First-principles data

Li2O (Fm-3m), at 2.5 GPa by rigid-ion Morse (force field) => volume 8 Å³/atom; vs experimental value: Li2O (Fm-3m) at ambient pressure: volume = 8.22 Å³/atom (diffraction)
Ba3Hg2O5 (P-3m1) by HSE06 => calculated band gap 3.5 eV
rock-salt BaO (Fm-3m) by r2SCAN => volume 21 Å³/atom
orthorhombic potassium magnesium phosphate (Pna21) by r²SCAN+rVV10 => formation energy -2.7 eV/atom
B2 MgAg (Pm-3m) by MACE-MPA-0 (machine-learned potential) => volume 18 Å³/atom; vs experimental value: volume = 18.00 Å³/atom (diffraction)
tetragonal Sr3SnRuO7 (I4mm), double counting: following, kelvin: 600 by PBEsol+DMFT at 600 K, paramagnetic => paramagnet's gap by DMFT 0.0 eV, mass enhancement by DMFT 2.9, electronic heat capacity coefficient γ by DMFT, per formula unit 28.7 mJ/(mol K²), paramagnet's largest lasting local moment along one axis by DMFT 1.3 μB, largest instantaneous local moment along one axis by DMFT 1.90 μB
3R-TaSe2 (R3m), sheet, 1 layer by PBEsol => work function 5.4 eV; vs experimental value: TaSe2 (P63/mmc): work function = 5.5 eV (film, 4 layers, in-situ ultraviolet photoemission)
fcc platinum, under uniaxial strain of -1.6% in the [110] direction by PBE => calculated band gap 0.0 eV; vs experimental value: unstrained Pt (Fm-3m): band gap = 0 eV (a metal, no gap)
CrBO3 (R-3c), u: 5.7, j: 0.4, double counting: following, kelvin: 600 by PBEsol+DMFT at 600 K with U = 5.7 eV and J = 0.4 eV, paramagnetic => paramagnet's gap by DMFT 2.8 eV, paramagnet's largest lasting local moment along one axis by DMFT 2.9 μB, largest instantaneous local moment along one axis by DMFT 3.03 μB
monoclinic TlInO2Cl2 (P2/c) by HSE06 => calculated band gap 2.7 eV
hexagonal MgCd2 (P-62m), without spin polarization by r2SCAN => density 6.51 g/cm³, cohesive energy 1.33 eV/atom, states at Fermi level 0.31 per eV per atom
orthorhombic CuScS2 (Pnma) by r2SCAN => net magnetic moment 0.0 μB/atom
tetragonal NaTl4ScO4 (I-4) by r2SCAN => formation energy -1.5 eV/atom
tetragonal CsCo2(PO4)2 (I-4) by r2SCAN => net magnetic moment 0.0 μB/atom
trigonal Ti2Si3C5 (P3m1) by PBE => lattice constant a 3.186 Å, lattice constant c 13.20 Å
tetragonal IrCuAl4 (I422) by r2SCAN => density of states within about 0.2 eV of the Fermi level 0.324 states/eV per atom, Drude plasma energy (mean over directions) 5.770 eV, Drude plasma energy (in the basal plane) 6.133 eV, Drude plasma energy (along c) 4.965 eV, resistivity times mean free path, ρλ (mean over directions) 12.00 10⁻¹⁶ Ω m², resistivity times mean free path, ρλ (in the basal plane) 10.61 10⁻¹⁶ Ω m²
orthorhombic BiSbS2Cl2 (Pmc21) by DD-RSH-CAM with spin-orbit coupling => calculated band gap 2.1 eV
Cs2CaScI6 (P63/mmc) by r²SCAN+rVV10 => density 4.31 g/cm³, energy above competing phases 31 meV/atom, cohesive energy 3.32 eV/atom
antifluorite potassium telluride, under uniaxial strain of -1% in the [001] direction by PBEsol => calculated smallest direct gap 2.257 eV
tetragonal Ti2CrH6 (I4/mmm) by PBE => net magnetic moment 0.0 μB/atom
high quartz (silicon dioxide) by PBE (remark: doubtful) => hole mass (harmonic mean over directions) 2.992 m_e
rhombohedral YTaC2 (R-3m) by PBEsol => density 9.50 g/cm³, states at Fermi level 0.17 per eV per atom
cubic scandium trifluoride (Pm-3m) by the Bethe-Salpeter equation (on r²SCAN's bands) => binding energy of the lowest singlet exciton by the Bethe-Salpeter equation 2.819 eV, height of the first bright exciton above the lowest singlet 93 meV, total oscillator strength of the first bright exciton 14.26 per nm³, height of the lowest singlet exciton above the lowest triplet 136.4 meV
tetragonal NaBa2AgO4 (I4/mmm) by G0W0 with the Bethe-Salpeter equation (from r²SCAN) => energy of the lowest direct exciton by G0W0 and the Bethe-Salpeter equation 1.95 eV, binding energy of the lowest singlet exciton on G0W0's levels 1.28 eV
zircon-type ZrSiO4, at p = 5 GPa by PBEsol (remark: without LO-TO splitting) => highest zone-center phonon frequency 1027 cm-1; vs experimental value: ZrSiO4 (zircon, tetragonal, I41/amd) at ambient pressure: highest zone-centre phonon = 1008 cm⁻¹ (Raman spectroscopy)
dhcp gold by EAM (force field) => shear modulus (Hill average) 27.98 GPa, Young's modulus (Hill average) 79.48 GPa, elastic constant C11 210.0 GPa, elastic constant C12 155.7 GPa, elastic constant C13 135.4 GPa, elastic constant C33 223.8 GPa; vs experimental value: Au (Fm-3m): shear modulus = 27.6 GPa (polycrystal, wire, torsional vibration), Young's modulus = 80 GPa
B1 magnesia by GW (G0W0@PBE) => calculated band gap 7.2 eV; vs experimental value: band gap = 7.8 eV (magnesia)
hafnium ditelluride, sheet, parallel-stacked bilayer, Te on top of Te by PBE+D3(BJ) => density of states within about 0.2 eV of the Fermi level 0.270 states/eV per atom, binding energy of the two layers 0.300 J/m²
RbBrCl2 (Cccm) by r2SCAN => formation energy -1.1 eV/atom; vs experimental value: RbBrCl2 (phase not stated): formation enthalpy = -1.26 eV/atom (298 K)
double perovskite barium erbium niobate by r2SCAN => density 7.02 g/cm³
wurtzite ZnO (P63mc) by HSE06 => volume 12 Å³/atom; vs experimental value: volume = 11.90 Å³/atom (293 K, diffraction)
monoclinic AsTeI (P21/m) by r²SCAN+D4 => holes' least distance to the next band, among the states near their edge 0.23 eV, hole mass in the lightest direction 0.48 mₑ, hole mass in the heaviest direction 2.28 mₑ, holes' distance to the next band at their edge 0.58 eV, mean electron mass within the layers 0.26 mₑ